DFT results

PET-OMat (a learned potential that was trained on PBE), at its own relaxed structure and not DFT's predicts that Ag2Gd in I4/mmm, no. 139 has a mean atomic volume of 22.3 Å3/atom. When it is measured, the volume is 21.84 Å³/atom (diffraction).
r2SCAN+rVV10 predicts that WO8P2 in C2/m, no. 12 has a B0 of 65 GPa.
DFT-r2SCAN gives yttrium zirconate in P21, no. 4 a 4d orbital population per Y atom (occupied states) of 1.1, a centroid of the occupied Y 4d PDOS (E_VBM = 0) of -2.32 eV, a 4d orbital population per Zr atom (occupied states) of 1.8, a centroid of the occupied Zr 4d PDOS (E_VBM = 0) of -2.84 eV, a 2p orbital population per O atom (occupied states) of 4.9 and a centroid of the occupied O 2p PDOS (E_VBM = 0) of -1.81 eV.
r2SCAN+D3(BJ) gives a Nb-for-Zr substitution in SnZrSe4 in Pmn21, no. 31 (1/4 substitution) a calculated E_LUMO − E_HOMO of 0.000 eV.
DFT-HSE06 gives IrZr in Pm-3m, no. 221 a heat of formation of -0.89 eV per atom.
r2SCAN+rVV10 with HSE06 band edges gives Tm vacancy in Na3Tm2InSe6 in C2/m (remark: further charges may be stable) an unpaired electron count excluding 4f shells at charge +3 of 0.00, an unpaired electron count excluding 4f shells at charge +2 of 1, an unpaired electron count excluding 4f shells at charge +1 of 0.00, an unpaired electron count excluding 4f shells at charge -2 of 1 and an unpaired electron count excluding 4f shells at charge -3 of 0.00.
DFT-PBEsol gives Rh4Mn in I4/m, no. 87 (remark: not the ground state) an average DOS within approximately ±0.2 eV of the Fermi level of 1.145 states/eV per atom, a spin polarisation of the electronic states near the Fermi level of 27.10 %, a Voigt–Reuss–Hill shear modulus of 141.7 GPa, a polycrystalline Young's modulus (Hill) of 356.3 GPa, a C11 of 409.8 GPa and a C12 of 152.8 GPa.
r2SCAN+rVV10 predicts that a film of tetragonal MnPd (101) on orthorhombic MgB4 (001) (remark: this method failed a lab check: work of separation) has a W_sep of 3.41 J m-2.
DFT-r2SCAN predicts that AuNi3Hf2 in P4mm, no. 99 has a 11 component of the elastic stiffness tensor in Voigt notation of 223 GPa, a 12 component of the elastic stiffness tensor in Voigt notation of 152 GPa, a 13 component of the elastic stiffness tensor in Voigt notation of 130 GPa, a 33 component of the elastic stiffness tensor in Voigt notation of 287 GPa, a 44 component of the elastic stiffness tensor in Voigt notation of 56.4 GPa and a 66 component of the elastic stiffness tensor in Voigt notation of 112 GPa.
DFT-r2SCAN predicts that RhMgCa2O6 in C2/m, no. 12 has an electron effective mass for density of states calculations of 1.6 mₑ, an effective density of states at the conduction band edge at room temperature of 5.1e+19 cm^-3, an energy distance to the next-lowest conduction band with the same spin orientation of 0.41 eV, a mh of 3.0 mₑ, a density of states effective mass of holes of 3.1 mₑ and an effective density of states at the valence band edge at room temperature of 1.4e+20 cm^-3.
BLYP predicts that copper(I) tetracyanoborate in P-43m, no. 215 (uniaxial [001] strain of -4.5%) has a min. optical phonon freq. at Γ (imag. as negative) of 87.14 cm⁻¹, a mean electronic dielectric constant ε∞ of 3.050, a direction-averaged n(0) of 1.746 and an extraordinary minus ordinary refractive index of -0.045.
DFT-r2SCAN gives MnCoAs2 in Pnnm a NN Co–As separation of 2.46 Å and a NN Mn–As separation of 2.48 Å.
DFT-r2SCAN gives Ag5PtPd4 in P-1, no. 2 a 45 component of the elastic stiffness tensor in Voigt notation of 2.8 GPa, a 46 component of the elastic stiffness tensor in Voigt notation of 10.7 GPa and a 56 component of the elastic stiffness tensor in Voigt notation of 10.7 GPa.
r2SCAN+U gives LiFe4CrO8 in C2/m a chromium site moment of 2.36 Bohr magnetons.
DFT-r2SCAN gives In3MgSr2 in Fmmm, no. 69 a Sr 4d partial density of states at the Fermi level per eV per Sr atom of 0.38, an In 5s partial density of states at the Fermi level per eV per In atom of 0.020 and an In 5p partial density of states at the Fermi level per eV per In atom of 0.33.
DFT-r2SCAN gives tetragonal lead(II) tellurite (T = 300 K) a median mean free path of heat carriers of 8.4 nm, a median heat-carrier speed of 1.5 km s⁻¹ and a median lifetime of heat-carrying phonons of 5.0 ps.
DFT-r2SCAN gives paracelsian (barium aluminum silicate) a square root of the per-axis mean-square displacement (MSD) of Ba at 0 K of 0.039 Å, a square root of the per-axis mean-square displacement (MSD) of Al at 0 K of 0.044 Å, a square root of the per-axis mean-square displacement (MSD) of Si at 0 K of 0.042 Å and a square root of the per-axis mean-square displacement (MSD) of O at 0 K of 0.059 Å.
DFT-r2SCAN predicts that Ti2CrSn4 in Ama2 has a largest atom-resolved magnetic moment of 3.33 Bohr magnetons, a magnetization of 0.00 T, a Fermi-level spin polarization magnitude of 0.00 % and a magnetic energy difference ΔE = E_other − EFM (lowest-energy other order) of -10 meV per magnetic atom.
DFT-r2SCAN predicts that Rh8LaSr3 in R3m, no. 160 has an interband contribution to ε2 at 0.5 eV of 55, an interband contribution to ε2 at 0.75 eV of 51, an interband contribution to ε2 at 1 eV of 57, an interband contribution to ε2 at 1.25 eV of 44, an interband contribution to ε2 at 1.5 eV of 38 and an interband contribution to ε2 at 2 eV of 18.
r2SCAN with HSE06 band edges predicts that a Be-for-Al substitution in defect-spinel dialuminum trisulfide (8e position (0, 0.25, 0.2), grown under conditions most conducive to this defect) (remark: further charges may be stable) has a defect formation energy ΔHD,q (q = +1, EF = EV) of 1.96 eV, a defect formation energy ΔHD,q (q = 0, EF = EV) of 1.02 eV and a defect formation energy ΔHD,q (q = -1, EF = EV) of 1.56 eV.
DFT-r2SCAN predicts that Nb2MoB6 in P6/mmm has a mean atomic volume of 9.1 Å3/atom.
DFT-r2SCAN gives Pd4LaTe2 in P42/mnm, no. 136 a B0 of 113 GPa.
DFT-r2SCAN gives Al3Co2Si in Fd-3m, no. 227 a 11 component of the elastic stiffness tensor in Voigt notation of 319 GPa, a 12 component of the elastic stiffness tensor in Voigt notation of 87.4 GPa and a 44 component of the elastic stiffness tensor in Voigt notation of 101 GPa.
SevenNet-l3i5 (machine-learned potential) predicts that PrSeF in P4/nmm, no. 129 has a Voigt–Reuss–Hill shear modulus of 38.28 GPa, a polycrystalline Young's modulus (Hill) of 100.7 GPa, a C11 of 146.3 GPa, a C12 of 71.29 GPa, a C13 of 69.29 GPa and a C33 of 112.9 GPa.
DFT-r2SCAN gives Ru2YGeP in I4mm, no. 107 a bare plasma frequency ωpl of 4.70 eV, a √⟨v_F²⟩ of 6.58 ×10⁵ m/s, a ρλ of 14.9 ×10⁻¹⁶ Ω m², a min. plasma freq. of 3.95 eV, a plasma frequency along the direction where it is highest of 5.92 eV and a best-axis ρλ of 9.56 ×10⁻¹⁶ Ω m².
DFT-HSE06 gives WVO4 in P-1, no. 2 a maximum absolute site-projected moment within V spheres of 1.54 Bohr magnetons and a maximum absolute site-projected moment within W spheres of 0.39 Bohr magnetons.
DFT-HSE06 gives RhNa2F6 in P42/mnm, no. 136 a calculated minimum direct band gap of 2.41 eV.
r2SCAN+U predicts that LiFeVP2O8F2 in P1, no. 1 has an energy separation to the next valence band of the same spin of 0.45 eV.
r2SCAN+rVV10 gives Np2PaTl2Se6 in C2/m, no. 12 an effective mass of electrons of 2.90 mₑ.
DFT-HSE06 gives PbKIO6 in P312, no. 149 a static k value of 7.9.
r2SCAN+rVV10 gives the 119Sn Mössbauer spectrum of Ca5Sn2Te2 in Cmce a δIS (Sn, rel. to CaSnO3 or SnO2) of 1.82 mm/s, a ΔEQ(Sn) of -1.88 mm/s, an electric field gradient (EFG) Vzz at tin nuclei of 22.7 ×10²¹ V/m² and an EFG asymmetry parameter η at the Sn site of 0.07.
r2SCAN with HSE06 band edges predicts that a Mg-for-Al substitution in scandium orthoaluminate perovskite (remark: further charges may be stable) has a no. of unpaired electrons for defect charge 0 of 1 and a no. of unpaired electrons for defect charge -1 of 0.00.